r2SCAN+U predicts that LiCoInF6 (space group P42nm) has a maximum sphere-projected spin moment of 2.65 μB and a ΔE (lowest non-altermagnetic order minus lowest altermagnetic order) of -0.5 meV per magnetic atom.
r2SCAN+U gives MnO(SO4) (space group Pnma) a maximum sphere-projected spin moment of 2.25 μB and a ΔE (lowest non-altermagnetic order minus lowest altermagnetic order) of -2.8 meV per magnetic atom.
Measurements on KMnBi (P4/nmm) find an ordered moment of 4.5 μB (powder, for Mn, 8.5 K, neutron diffraction). r2SCAN+rVV10 predicts that KMnBi (space group P4/nmm) has a maximum sphere-projected spin moment of 4.34 μB.
r2SCAN gives Hf6MnAl2 (space group P-62m) a maximum sphere-projected spin moment of 2.52 μB.
r2SCAN predicts that Y3CoGa3 (space group C2/m) has a maximum sphere-projected spin moment of 1.54 μB.
r2SCAN predicts that TiFeSi2 (space group Immm) has a maximum sphere-projected spin moment of 1.63 μB and a ΔE (lowest non-altermagnetic order minus lowest altermagnetic order) of -13 meV per magnetic atom.
r2SCAN+U gives LiCrPO4 (space group P2_1/m) a maximum sphere-projected spin moment of 3.11 μB and a ΔE (lowest non-altermagnetic order minus lowest altermagnetic order) of -0.9 meV per magnetic atom.
r2SCAN gives Rb3Ag2MgF9 (space group P-3m1) a maximum sphere-projected spin moment of 0.46 μB.
r2SCAN predicts that BaUPO2 (space group Cmcm) has a maximum sphere-projected spin moment of 0.83 μB.
r2SCAN predicts that tetragonal Cr5Si3 has a maximum sphere-projected spin moment of 2.34 μB, an avg. spin splitting (VBM − 1 eV to VBM) of 0.033 eV, a mean spin splitting ⟨ΔE_s⟩ of the empty bands (lowest 1 eV) of 0.050 eV and a maximum current spin polarization of 16 %.
r2SCAN+U gives FeTaMoO6 (space group P4_2nm) a maximum sphere-projected spin moment of 3.39 μB and a ΔE (lowest non-altermagnetic order minus lowest altermagnetic order) of -12 meV per magnetic atom.
r2SCAN gives MnAg4Au4 (space group I4/mmm) a maximum sphere-projected spin moment of 4.35 μB.